DFT results

Q: What does SCAN give for Cu2BeSiSe2S2 in Amm2 (1:1 superlattice) (remark: doubtful: it includes the strain energy of another functional's geometry)?
A: The ΔHf is -0.53 eV per atom.

Task: estimate the r²SCAN result for Zr6Pt7Al16 in Fm-3m.
Answer: λ 0.53, Σλ_ν/λ for the three lowest phonon branches (ν = 1–3) 23 %, superconducting transition temperature 1.3 K, Tc (anisotropic) 1.8 K, Tc (McMillan) 1.5 K and Allen–Dynes Tc 1.6 K

Task: estimate the r2SCAN+rVV10 result for dilead trioxide in R-3 (absolute temperature 600 K).
Answer: frequency ω at which the normalized cumulative κL reaches 50% 34 1/cm and frequency ω at which the normalized cumulative κL reaches 90% 125 1/cm

Q: What does r2SCAN+U give for CrPO4F in C2/c?
A: The vibrational free energy at 50 K is 87 meV/atom, the vibrational free energy at 100 K is 86 meV/atom, the vibrational free energy at 200 K is 80 meV/atom, the vibrational free energy at 298 K is 67 meV/atom, the vibrational free energy at 600 K is -4 meV/atom and the vibrational free energy at 1000 K is -150 meV/atom.

Task: estimate the r2SCAN+rVV10 result for C16H24Cl4N2Pd in C2.
Answer: hull distance 103 meV/atom, cohesive energy 4.46 eV per atom and ρ 1.65 g/cc

Q: What does r²SCAN give for calcium aluminum nitride (Ca3Al2N4) in Pnnm?
A: The density-of-states mass of conduction electrons is 0.42 mₑ, the conduction band effective density of states Nc at 300 K is 6.9e+18 cm^-3, the energy offset of the second conduction band from the first is 0.17 eV, the hole effective mass mh* is 1.2 mₑ, the hole DOS effective mass is 2.9 mₑ and the valence band effective density of states Nv at 300 K is 1.2e+20 cm^-3.

Q: What does r2SCAN+U+rVV10 give for MnH10C8O12 in P-1?
A: The second-order elastic constant C44 is 22.4 GPa, the second-order elastic constant C55 is 19.2 GPa, the second-order elastic constant C66 is 33.6 GPa, the second-order elastic constant C14 is -0.3 GPa, the second-order elastic constant C15 is 6.9 GPa and the second-order elastic constant C16 is -32.6 GPa.

Task: estimate the PBEsol+DMFT result for rocksalt cobaltous oxide in Fm-3m (under biaxial strain of -0.8% in the (110) plane) (remark: not the ground state).
Answer: maximum long-time d-shell magnetic moment in the paramagnetic phase 2.859 Bohr magnetons and largest unscreened (instantaneous) d-shell local moment 2.883 Bohr magnetons

Q: What does r2SCAN, with independent particles give for Sc5AsSe4 in Immm?
A: The optical constant k of the film at 365 nm is 1.07 and the film RI at 365 nm is 2.51.

Q: What does GGA-PBEsol give for RuCuAl intermetallic in Fmmm?
A: The electrical resistivity at 300 K is 42.1 μΩ cm.

Task: estimate the r2SCAN+rVV10, corrected for spin-orbit coupling result for antimony selenide iodide in Pnma.
Answer: calculated E_gap 1.47 eV
Measurements on it find a band gap of 1.66 eV.

Task: estimate the r²SCAN result for Au8In2Bi intermetallic in P-1.
Answer: interband part of Im ε(ω) at a photon energy of 3 eV 9.1 and interband part of Im ε(ω) at a photon energy of 5 eV 4.9

Task: estimate the r2SCAN+rVV10 result for a film of PbSe(100) (Fm-3m) on Bi2OS2(001) (P4/nmm).
Answer: work per unit area to separate the interface into two free surfaces 0.397 J m⁻², shortest distance across the interface 3.27 angstrom and interfacial dipole energy -0.0922 eV

Q: What does r²SCAN give for the (001) surface of scandium niobium silicide (Sc2Nb3Si4) in Pnma (top layer a half layer of Nb, then 2 Si, Si, Si, Sc2Nb2, Sc2Nb2, Si, Si, 2 Si, 2 Nb and 2 Si)?
A: The shift of the outer Nb atoms toward the vacuum, relative to the slab midplane is -0.16 angstrom.

Task: estimate the r²SCAN result for AlB3N3P in R3m.
Answer: cell volume per atom 8.5 A^3/atom

Q: What does AM05 give for manganese silicide (Mn5Si) in Cmmm (2 GPa)?
A: The net spin moment is 0.52 μ_B/atom.

Task: estimate the HSE06 result for magnesium vanadium nitride (Mg2VN3) in Cmc2_1.
Answer: calculated minimum direct band gap 3.42 eV

Task: estimate the r2SCAN+rVV10 with HSE06 band edges result for NaCl(110) (Fm-3m) grown on KHoS2(10-14) (R-3m), fit 2 (remark: 4f levels left out).
Answer: valence band offset ΔEv (positive if lower in KHoS2) -2.44 eV and conduction band offset ΔEc (positive if lower in KHoS2) 1.06 eV

Task: estimate the r²SCAN result for hafnium palladium carbide (Hf4PdC3) in P6_3/mmc (temperature: 300) (remark: without scattering by electrons; metallic, and in good metals electrons carry most of the heat; the lattice part leaves out scattering by electrons, so may be too high).
Answer: LTC in the direction of easiest heat flow at 300 K from the phonon Boltzmann equation at the r2SCAN level 8.88 W/(m·K), Tr(κL)/3 of the isotopically pure material at 300 K (BTE, r2SCAN functional) 7.29 W/(m·K), lattice contribution to the thermal conductivity along a at 300 K (Boltzmann transport, r2SCAN functional) 8.88 W/(m·K), κ_lat,b (300 K, BTE, r2SCAN) 8.88 W/(m·K) and lattice thermal conductivity along [001] at 300 K obtained by solving the BTE with r2SCAN force constants 3.34 W/(m·K)

Task: estimate the r²SCAN result for CaAl4O7 in C2/c (at 600 K).
Answer: median phonon mean free path for heat conduction 14 nm, median vg (heat carriers) 3.7 km/s and median lifetime of heat-carrying phonons 3.6 ps

Q: What does GGA-PBEsol give for lanthanum rhodium boride (La2Rh6B) in Fm-3m?
A: The cell volume per atom is 15.7 A^3/atom.

Task: estimate the r²SCAN result for Mn2Al9 intermetallic in P2_1/c.
Answer: relative change in magnetic moment per unit volumetric strain, (dM/M)/(dV/V) 4.07 and K 73.2 GPa

Q: What does r²SCAN give for Ca2Mg2Zn15 intermetallic in R-3m?
A: The cell volume per atom is 16.4 A^3/atom.

Q: What does r²SCAN give for Rh5Zn4Ga intermetallic in P4/mmm?
A: The CIE L* is 75, the CIE 1976 a* coordinate is -1, the b* (CIELAB color) is -1 and the metric chroma C*ab is 1.

Q: What does r²SCAN give for Ir2Si in Pnma?
A: The ΔVZP/V_static is 0.31 % of volume, the 300 K volume is 13.55 A^3/atom, the density at 300 K is 16.85 g/cc, the static-lattice bulk modulus is 300 GPa, the bulk modulus of elasticity at 0 K is 296 GPa and the bulk modulus of elasticity at 300 K is 290 GPa.
Experimentally, it has a density of 17.066 g/cm³ (X-ray).

Q: What does HSE06+D3(BJ) give for stibane in Ama2?
A: The calculated E_gap is 3.41 eV.

Q: What does r²SCAN give for potassium gold oxide (KAuO) in I4/mmm?
A: The nearest-neighbour bond length d(Au–O) is 2.03 angstrom and the nearest-neighbour bond length d(K–O) is 2.70 angstrom.

Q: What does r2SCAN+U give for CrGeIrO6 in P4_2nm?
A: The elastic shear modulus is 127 GPa, the Young modulus is 326 GPa, the Poisson's ratio ν is 0.28, the ρ is 7.65 g/cc, the K is 248 GPa and the AU is 1.6.

Q: What does TASK give for sodium lead iodide (Na2PbI4) in Cmmm (remark: doubtful)?
A: The reciprocal of the direction-averaged inverse hole effective mass is 1.165 mₑ.

Task: estimate the r2SCAN+rVV10 result for C4H13N3NiO6V2 in P-1.
Answer: EFG tensor eigenvalue Vzz for Ni 1.35 ×10²¹ V/m², electric field gradient asymmetry η at the nickel nucleus 0.59, Ni quadrupolar coupling magnitude 5.29 MHz and highest-frequency Ni NQR line 2.79 MHz

Q: What does r²SCAN give for copper zinc gallium sulfide (CuZnGaS3) in P2_1?
A: The elastic shear modulus is 38 GPa and the Young modulus is 98 GPa.

Task: estimate the LDA result for C24H22N2O4 in P-1 (1.5 GPa).
Answer: conduction-band effective mass 1.50 mₑ